Computed values

## Ag2Se6TiV2 (space group #12)
r²SCAN+SOC results
theoretical (BH)_max: 8 kJ/m³
magnetic polarization J (spin only): 0.20 T

## HfInRu2 (space group #123)
GGA-PBEsol results
product of resistivity and electron mean free path, averaged over directions: 12.00 10⁻¹⁶ Ω m²
in-plane ρ_0 × λ (⊥ c): 13.62 10⁻¹⁶ Ω m²
out-of-plane (c-axis) ρλ product: 9.693 10⁻¹⁶ Ω m²
VRH Poisson's ratio: 0.307
v_L (polycrystal): 5.056 km/s
polycrystalline shear wave velocity: 2.668 km/s

## Co2Mn3 (space group #15)
PBEsol+DMFT results
largest long-lived d-shell local moment in the paramagnetic state: 0.542 Bohr magnetons
largest instantaneous d-shell moment m_inst: 2.131 Bohr magnetons
ratio of the quasiparticle effective mass to the band mass: 1.587

## FeIrRu2 (space group #62)
r²SCAN results
Fe spin moment magnitude (with SOC): 2.82 Bohr magnetons

## Bi2CuSbSe5 (space group #36)
r²SCAN+rVV10 results
E_hull: 47 meV atom⁻¹
atomization energy per atom: 3.14 eV per atom
theoretical density: 7.12 g/cm3
SOC-corrected formation energy: -0.258 eV per atom

## Pt2SrTa2 (space group #139)
MS2 results
remark: doubtful: it includes the strain energy of another functional's geometry
formation energy from the elements: -0.24 eV per atom

## Y4CuTe3 (space group Cmmm)
HSE results
phonon mean free path at 50% cumulative lattice thermal conductivity at room temperature (BTE, HSE06): 18.2 nm
4ph share of the total scattering rate of heat-carrying phonons at room temperature (HSE06 phonon BTE): 13.6 %

## AsCaNaO4 (space group #82)
WC results
volume per atom: 17.6 Å^3/atom
measured: AsCaNaO4 (Pnma): volume = 14.32 Å³/atom (173 K, diffraction)

## Fe2AlB2 (space group Cmmm), at 600 K
r²SCAN results
remark: metallic, and in good metals electrons carry most of the heat; by PBEsol, their part is 23 W/(m K) at 300 K; the lattice part leaves out scattering by electrons, so may be too high
phononic part of the thermal conductivity: 19 W/m·K
κ_L (isotopically pure): 19 W/m·K
lattice thermal conductivity of a polycrystal with 100 nm grains: 14 W/m·K
lattice thermal diffusivity: 4.6 mm²/s
heat capacity at constant volume (C_v): 4.15 MJ/(m³ K)
heat-capacity-weighted phonon–phonon linewidth in per cent of frequency: 1.3

## BeCdSnPbP4 (space group I-4)
MACE-MPA-0 (machine-learned potential) results
polycrystalline shear modulus in the Voigt-Reuss-Hill approximation: 28.05 GPa
Hill Young's modulus E_H: 73.66 GPa
elastic tensor component C11: 92.08 GPa
elastic tensor component C12: 50.62 GPa
elastic tensor component C13: 52.45 GPa
elastic tensor component C33: 96.91 GPa

## SeV (space group #194), ε_biax = -2% in the (0001) plane
GGA-PBEsol results
remark: not the ground state
N(E) within ~0.2 eV of E_F: 1.155 states/eV per atom
avg. Fermi velocity v_F: 2.247 10⁵ m/s
near-E_F spin polarization: 42.13 %
maximum local spin moment: 1.696 Bohr magnetons
strain energy per atom: 3.151 meV atom⁻¹
average in-plane stress (σ_xx + σ_yy)/2 (tensile > 0): -1.368 GPa

## Li2PaSc2Se6 (space group #12)
r²SCAN results
effective electron mass at 7° to the [10−1] direction: 0.72 mₑ
effective electron mass in the b direction: 0.94 mₑ
effective electron mass at 7° to the [101] direction: 1.1 mₑ